Calculated properties

compound, space group, experimental value, theory, cell volume per atom [Å³/atom]
PbSe, Cmcm, "PbSe (Fm-3m): volume = 28.67 Å³/atom (298 K, diffraction)", rev-vdW-DF2, 28.8